HSE06+D3(BJ) run on trigonal SnHfTe4 [P-3m1, #164], pressurized to 8 GPa finished: average DOS within approximately ±0.4 eV of the Fermi level = 0.269 states/eV per atom
r²SCAN run on monoclinic PuP2ClO8 [C2/m, #12] finished: DOS at the Fermi level (SOC included) = 0.16 per eV per atom
r²SCAN with HSE06 band edges run on orthorhombic Sr3BaO4 [Cmmm, #65], vacant Sr site, Wyck. 4f, x/a = 0.25, y/b = 0.25, z/c = 0.5 (remark: further charges may be stable) finished: PL FWHM (300 K, electron capture, initial charge -1) = 0.50 eV
HSE06 + spin-orbit coupling run on monoclinic In6S7 (hexaindium heptasulfide) [P2_1/m, #11], electron transport finished: Seebeck coefficient at 900 K and a carrier concentration of 1e+18 cm⁻³ = -499 μV K⁻¹, Seebeck coefficient at 900 K and a carrier concentration of 1e+19 cm⁻³ = -409 μV K⁻¹, Seebeck coefficient at 900 K and a carrier concentration of 1e+20 cm⁻³ = -227 μV K⁻¹, Seebeck coefficient at 900 K and a carrier concentration of 1e+21 cm⁻³ = -77 μV K⁻¹
r²SCAN run on inverse spinel magnesium orthostannate [Imma, #74], temperature: 300 K finished: phonon frequency below which 50% of the heat is carried for a grain size of 100 nm = 112 cm^-1, phonon frequency below which 90% of the heat is carried for a grain size of 100 nm = 317 cm^-1
r²SCAN+rVV10 run on monoclinic AgFeSb6 [C2/m, #12] finished: cell volume per atom = 26 Å³/atom
PBEsol+D3 run on trigonal Al6Se5S [P3m1, #156], under biaxial strain of +3% in the (0001) plane, other dimensions fixed finished: average electron effective mass = 0.52 m_e
r²SCAN run on BaSn2F11 [Cmmm] finished: F 2p electron count per atom (filled states) = 5.6, DOS-weighted average of E − E_VBM over occupied F 2p states = -1.38 eV
r²SCAN shifted to the HSE06 gap run on double perovskite OsYBa2O6 finished: long-wavelength index of refraction = 2.21, electronic dielectric constant = 4.88, index of refraction n for 589 nm light = 2.37, threshold energy for direct absorption of 1 per micrometer = 2.79 eV, calculated absorption threshold measured from the band-gap energy = 0.89 eV, threshold energy for direct absorption of 10 per micrometer = 2.88 eV
r²SCAN run on tetragonal AuVNb2N [P4/mmm, #123] finished: Nb-site V_zz = -13.5 ×10²¹ V/m², asymmetry parameter of the electric field gradient at Nb = 0.61, modulus of the niobium nuclear quadrupole coupling e²Qq/h = 104 MHz, highest ν_NQR(Nb) = 16.8 MHz, V-site V_zz = -6.07 ×10²¹ V/m², asymmetry parameter of the electric field gradient at V = 0.00
r²SCAN run on monoclinic Al9Ir2 [P2_1/c, #14] finished: calculated bandgap energy = 0.0 eV
r²SCAN run on trigonal CaBa3Sb2O6 [P-3m1, #164] finished: density of electronic states at ε_F = 0.26 per eV per atom
r²SCAN+rVV10 with HSE06 band edges run on bilayer with PtSSe on top of PtTe2 finished: barrier height for electrons going from PtTe2 to PtSSe = 0.0646 eV
r²SCAN run on orthorhombic GaMg [Cmcm, #63] finished: cell volume per atom = 20 Å³/atom; vs lab value: GaMg (I41/a): volume 19.16 Å³/atom (diffraction)
Boltzmann equation in r²SCAN run on tetragonal SnBe2SiP4 [I-4, #82] finished: relative coherence contribution to the lattice thermal conductivity at 300 K (BTE, r2SCAN) = 0.19 %, highest-to-lowest directional ratio of lattice thermal conductivity κ_l at 300 K obtained by solving the BTE with r2SCAN force constants = 1.25, worst-direction phonon thermal conductivity k_ph at 300 K (Boltzmann transport, r2SCAN) = 36.93 W/m·K, mean relative phonon linewidth at 300 K (BTE, r2SCAN) = 0.31 %, directionally averaged lattice contribution to the thermal conductivity at 300 K (DFT, r2SCAN) = 43.1 W/m·K
r²SCAN+rVV10 run on orthorhombic SrKPS4 [Pnma, #62] finished: convex hull distance ΔE_hull = 0.0 meV per atom, E_coh = 4.05 eV/atom, volumetric mass density = 2.63 g/cc